compound, space group, system, theory, remark, result, expt.
monoclinic BaYbAgS3, "C2/m, monoclinic", -, HSE, -, calculated energy band gap 0.9 eV, -
tetragonal Ni2IrSb, "P4/mmm, tetragonal", -, r²SCAN, -, unscreened free-electron (Drude) plasma energy 3.72 eV; smallest principal value of unscreened ħω_p 2.73 eV; lowest plasmon energy 17.92 eV; fraction of incident sunlight absorbed by an opaque specimen 40 %; T_vis of a 10 nm film 14 %; bandwidth of hyperbolic dispersion 0.00 eV, -
hexagonal BaAg2Ge3, "P6/mmm, hexagonal", at the lattice parameters of BaAg2Sn3, r²SCAN, -, DOS within ~0.2 eV of E_F 0.431 states/eV per atom, -
Sc3AlO, P63/mmc, -, r²SCAN, -, reflectance at 450 nm 42 %; reflectance at 550 nm 49 %; reflectance at 633 nm 49 %; reflectance at 650 nm 49 %, -
monoclinic SrFeF5, "P21/c, monoclinic", "(0 1 0) surface plane, half a plane of F termination above F, from the bulk band edges", r²SCAN+U, -, VBM depth below vacuum 8.7 eV, -
cubic BaSnF6, "Fm-3m, cubic", -1.6% equibiaxial strain in (001), GGA-PBEsol, -, lowest optical-branch frequency at the BZ center (negative for an imaginary mode) -56.41 cm-1; mean electronic dielectric constant ε_∞ 1.908; directionally averaged long-wavelength refractive index 1.381; refractive index difference n_e − n_o -0.004, -
FeCoNi2, I4/mmm, -, r²SCAN, -, absorptive part of the interband relative permittivity at 3 eV 19; absorptive part of the interband relative permittivity at 5 eV 4.8, -
SrZrN2, I-42d, at 1.5 GPa, GGA-PBEsol, -, reciprocal of the direction-averaged inverse hole effective mass 1.051 m0, -
hexagonal HfSb, "P63/mmc, hexagonal", -, r²SCAN, -, average Bader charge of Hf 1.42 e; average Bader charge of Sb -1.42 e, -
NdPdTl, P-62m, -, r²SCAN, -, D(E_F) 0.74 per eV per atom, -
monoclinic BiInS3, "P21/m, monoclinic", -, HSE06 + SOC, -, intrinsic carrier concentration at 900 K 3e+16 cm⁻³, -
orthorhombic Co2Si, "Pnma, orthorhombic", "Co–Si exchange defect, charge: 0", r²SCAN, -, antisite pair formation energy (nearby sites) 1.34 eV, -
Hg4SnSe3Te2, R3m, -, GGA-PBEsol, -, enthalpy of formation -0.2 eV per atom, -
CdIn4As4S, R3m, self-trapped hole, r²SCAN+rVV10, no self-trapped carrier was found, energy gain of the trapped state over the delocalized state 0.00 eV, -
orthorhombic Mn2CoGe, "Imm2, orthorhombic", -, r²SCAN, -, "rms displacement of Mn along the a axis at 298 K 0.089 Å; Mn rms displacement from equilibrium along b, ⟨u_b²⟩^(1/2), at 298 K 0.076 Å; rms displacement of Mn along c at 298 K 0.077 Å; rms displacement of Co along the a axis at 298 K 0.092 Å; Co rms displacement from equilibrium along b, ⟨u_b²⟩^(1/2), at 298 K 0.076 Å; rms displacement of Co along c at 298 K 0.082 Å", -
hexagonal LaScGa4, "P6/mmm, hexagonal", -, r²SCAN, -, per-atom electron population of the occupied Ga(4s) states 1.0; centre of gravity of the occupied Ga 4s states with respect to the Fermi energy -7.23 eV; per-atom electron population of the occupied Ga(4p) states 2.2; centre of gravity of the occupied Ga 4p states with respect to the Fermi energy -3.30 eV, -
TlIn2NpI6, R3, -, r²SCAN+rVV10, -, calculated lowest direct bandgap 1.80 eV; calculated E_g (with SOC) 1.74 eV, -
Fm-3m Na2Te(110) deposited on P63/mmc Mg3BN3(10-10), -, -, r²SCAN+rVV10, -, work of interfacial separation 0.890 J/m2; smallest cross-interface atomic separation 2.42 Å; dipole potential step across the interface 0.567 eV, -
a-Sn0.45Zn0.4W0.15O1.75, -, -, r²SCAN+rVV10, a learned potential made the glass, high-frequency dielectric constant ε_∞ 4.22; static dielectric constant ε_0 17.2, -
MnFeIr6, P4/mmm, -, r²SCAN, -, average Bader charge of Mn 1.04 e; average Bader charge of Fe 0.91 e; average Bader charge of Ir -0.32 e, -
cubic Bi12SnO20, "I23, cubic", -, GW (G0W0@r²SCAN), -, calculated energy band gap 3.7 eV, "band gap 2.86 eV (powder, 295 K, diffuse reflectance)"
YCuMo2O8, P1, -, r²SCAN, -, 44 component of the elastic stiffness tensor in Voigt notation 57.0 GPa; 55 component of the elastic stiffness tensor in Voigt notation 53.9 GPa; 66 component of the elastic stiffness tensor in Voigt notation 55.7 GPa; 14 component of the elastic stiffness tensor in Voigt notation 13.0 GPa; 15 component of the elastic stiffness tensor in Voigt notation 19.7 GPa; 16 component of the elastic stiffness tensor in Voigt notation -8.1 GPa, -
AgVO2(IO3)2, Pccn, -, r²SCAN+D4, -, enthalpy of formation -1.0 eV per atom, -
Cu3Fe4CmO12, Im-3, -, r²SCAN+U, -, density of states effective mass for electrons 28 m0; N_c at 300 K 3.6e+21 cm⁻³; spacing of the two lowest conduction bands in the spin channel of the CBM 0.00 eV; m_h* 5.3 m0; m_dh* 11 m0; effective density of states at the valence band edge at 300 K 9e+20 cm⁻³, -
monoclinic CaZn(TeO3)2, "C2/c, monoclinic", -, HSE, -, calculated lowest direct bandgap 4.59 eV; calculated E_g (with SOC) 4.44 eV; calculated direct band gap with SOC 4.58 eV, -
monoclinic Sr2YMn2O7, "P21/m, monoclinic", -, HSE, -, calculated band gap in one spin channel 4.29 eV, -
orthorhombic Ru3Ir, "Pmmn, orthorhombic", "(1 0 0) surface plane, film 6.4 angstroms in thickness", GGA-PBEsol, -, workfunction 5.3 eV, -
Fm-3m TiN(100) on P4/nmm BiOCl(001), -, -, r²SCAN+rVV10, -, smallest cross-interface atomic separation 2.83 Å; dipole potential step across the interface -1.51 eV, -
Rb2KScF6, P21/c, -, r²SCAN, -, mean on-site force constant Φ_ii of Rb 33 N/m; mean on-site force constant Φ_ii of K 66 N/m; mean on-site force constant Φ_ii of Sc 333 N/m; mean on-site force constant Φ_ii of F 84 N/m, -
rhombohedral Sc3Ni7B2, "R-3m, rhombohedral", -, r²SCAN, -, per-atom electron population of the occupied Sc(3d) states 1.9; centre of gravity of the occupied Sc 3d states with respect to the Fermi energy -2.48 eV; per-atom electron population of the occupied Ni(3d) states 8.8; centre of gravity of the occupied Ni 3d states with respect to the Fermi energy -2.54 eV; per-atom electron population of the occupied B(2p) states 2.8; centre of gravity of the occupied B 2p states with respect to the Fermi energy -4.68 eV, -
baddeleyite-type TaON, -, -, G0W0 with spin-orbit coupling, -, calculated energy band gap 3.1 eV, band gap 2.5 eV (approximate value)
monoclinic LaY2, "C2/m, monoclinic", -, r²SCAN, -, magnetization M 0.0 Bohr magnetons per atom, -